{"formula": "monoclinic SrCaSn₃O₈", "sg": "Cm, no. 8", "xc": "DFT-PBEsol", "volume [Å³/atom]": 14.3}
{"formula": "orthorhombic TaTi₂MoP₄", "sg": "Pmm2, no. 25", "xc": "DFT-HSE06", "volume [Å³/atom]": 15.0}
{"formula": "monoclinic Rb₂KTlCl₄", "sg": "P2/m, no. 10", "xc": "DFT-PBEsol", "volume [Å³/atom]": 33.0}
{"formula": "monoclinic Ca₂Co(BO₃)₂", "sg": "C2/m, no. 12", "xc": "r2SCAN+U", "volume [Å³/atom]": 10.4}
{"formula": "rhombohedral LuCuO₂", "sg": "R-3m, no. 166", "case": "+1% (10-10) biaxial strain", "xc": "DFT-PBEsol", "volume [Å³/atom]": 14.5}
{"formula": "anti-ReO3 copper(I) nitride", "measured": "volume = 13.87 Å³/atom (diffraction)", "xc": "r2SCAN0", "volume [Å³/atom]": 13.7}
{"formula": "Ca2AgSn2", "sg": "P4/mbm", "xc": "DFT-r2SCAN", "volume [Å³/atom]": 27.3}
{"formula": "monoclinic Y₃Zn₂CdIn₆", "sg": "C2/m, no. 12", "case": "-1% [010] uniaxial strain", "xc": "PET-OMAD-S (machine-learned potential)", "volume [Å³/atom]": 22.2}
{"formula": "orthorhombic GaAlPAs", "sg": "Pmm2, no. 25", "case": "-2% (001) biaxial strain", "xc": "DFT (LDA)", "volume [Å³/atom]": 20.8}
{"formula": "Sc2Pt3Bi", "sg": "P4/mmm", "xc": "DFT-r2SCAN", "volume [Å³/atom]": 19.1}
{"formula": "orthorhombic K₃AsSe₄", "sg": "Pnma, no. 62", "xc": "r2SCAN+rVV10", "volume [Å³/atom]": 31.1}
{"formula": "hexagonal Y₅Sn₃", "sg": "P6₃/mcm, no. 193", "measured": "volume = 28.03 Å³/atom (diffraction)", "xc": "MACE-MPA-0 (a learned potential that was trained on PBE), at its own relaxed structure and not DFT's", "volume [Å³/atom]": 28.6}